Computed values

ScYSrTe₄ [P2/m, monoclinic], mobile holes (h⁺) by HSE06+SOC -> Seebeck coefficient at 900 K (doping 1e+18 per cm³) 342 μV/K, Seebeck coefficient at 900 K (doping 1e+19 per cm³) 331 μV/K, Seebeck coefficient at 900 K (doping 1e+20 per cm³) 168 μV/K, Seebeck coefficient at 900 K (doping 1e+21 per cm³) 58 μV/K
Al₇Ni [Fm3̄m, cubic] by PBEsol -> lowest optical phonon at the zone centre (negative if imaginary) 86.51 cm⁻¹, electron-phonon coupling constant λ 0.504, electrons' mean free path at 300 K 8.244 nm
BeGdRbTe₃ [Cmcm, orthorhombic] by r²SCAN+rVV10 -> net magnetic moment 0.00 μB per atom
Mn3Se2S4 [P3m1] by HSE06 (remark: the magnetic order is undecided) -> net magnetic moment 1.00 μB per atom
Sn [P6₁22, hexagonal], no spin by r2SCAN -> volume 38.1 Å³ per atom [experiment: Sn (I41/amd): volume = 27.05 Å³/atom (diffraction)]
LiNbO3-type ZnGeO₃ [R3c, rhombohedral], interstitial H (Hᵢ) by r²SCAN with HSE06 band edges -> transition level above valence band (+1/0) 3.67 eV, transition level below conduction band (+1/0) 0.01 eV
TiSc₂FeO₆ [P1, triclinic] by r²SCAN+U -> bulk over shear modulus 2.54, longitudinal sound speed 8.01 km/s, transverse sound speed 4.07 km/s, mean sound speed 4.56 km/s, Debye temperature 608 K, minimum lattice thermal conductivity 1.8 W/(m K)
Cu₂PO₅H [P2₁/c, monoclinic] by r²SCAN+U -> electrons per atom (filled shells, Cu 3d) 9.2, band centre from the valence band top (filled shells, Cu 3d) -3.28 eV, electrons per atom (filled shells, H 1s) 0.3, band centre from the valence band top (filled shells, H 1s) -6.62 eV, electrons per atom (filled shells, P 3p) 1.1, band centre from the valence band top (filled shells, P 3p) -5.33 eV
ZnCl2 [P42/nmc] by r²SCAN+rVV10 and r²SCAN -> electron Frohlich coupling 2.36, electron polaron binding 57 meV, electron polaron mass 0.61 m_e, hole Frohlich coupling 5.20, hole polaron binding 133 meV, mean longitudinal polar phonon 24 meV
Pu₂TlK₃S₆ [C2/m, monoclinic] by r²SCAN+rVV10 shifted to the HSE06 gap -> calculated onset above band gap 0.05 eV, onset of direct absorption at 10 per μm 1.29 eV, direct absorption at 589 nm 11 per μm, efficiency of an ideal solar cell 0.5 μm thick by direct absorption 24.2 %
ordered Hf₀.₅Zr₀.₅O₂ [Pc, monoclinic], Ti atom occupying a Hf lattice site complexed with an Y atom occupying a Hf lattice site (Ti_{Hf}–Y_{Hf}), an ordered alloy by PBE0 (remark: the host may rearrange around Ti_Hf–Y_Hf(+1)) -> binding energy (positive if they attract) (Ti_Hf(+1) + Y_Hf(0) → Ti_Hf–Y_Hf(+1)) 0.34 eV
Rb₃HIBr [C2/m, monoclinic] by r²SCAN+SOC -> valence spin splitting 0.00 meV, valence spin splitting coefficient α 0.00 eV Å, conduction spin splitting 0.00 meV, conduction spin splitting coefficient α 0.00 eV Å